Q: What does DFT-PBEsol give for ordered LuSe0.25S0.75 (Cmmm)?
A: The formation energy is -1.9 eV per atom.

Task: estimate the optB86b-vdW result for Zn3FeZr2 (P63/mmc) (remark: doubtful: it includes the strain energy of another functional's geometry).
Answer: formation energy -0.2 eV per atom

Q: What does DFT-r2SCAN give for Zn2Fe (Cmcm)?
A: The formation energy is 0.0 eV per atom.

Task: estimate the DFT-r2SCAN result for Cu2HfS3 (C2/m).
Answer: formation energy -1.0 eV per atom

Q: What does DFT (LDA) give for GaP (P42/mnm)?
A: The formation energy is -0.3 eV per atom.
In the lab, GaP (F-43m) shows a formation enthalpy of -100 kJ/mol (298 K, thermochemical tables).

Q: What does DFT (LDA) give for PdBaGeSi2 (I4mm)?
A: The formation energy is -0.6 eV per atom.

Q: What does optB86b-vdW give for B2 CuSc?
A: The formation energy is -0.3 eV per atom.

Q: What does DFT (LDA) give for Ag2InGaSe2Te2 (C2) (remark: doubtful: it includes the strain energy of another functional's geometry)?
A: The formation energy is -0.3 eV per atom.